Computed values

With r²SCAN, we obtain for La₂SnZn (Fm3̄m, No. 225) an average La Bader charge of 1.21 e, an average Zn Bader charge of -0.83 e and an average Sn Bader charge of -1.59 e.
Calculations on C10H6S2 (P-1) (at 4 GPa) with r2SCAN+D3(BJ) yield a V/N of 9.3 Å³ per atom. Measurements on C10H6S2 (P-1) at ambient pressure find a volume of 11.80 Å³/atom (298 K, diffraction).